cubic perovskite potassium trifluoromanganate by AM05 => unit cell dimension a 4.193 Å; vs observed: a = 4.185 Å (190 K, diffraction)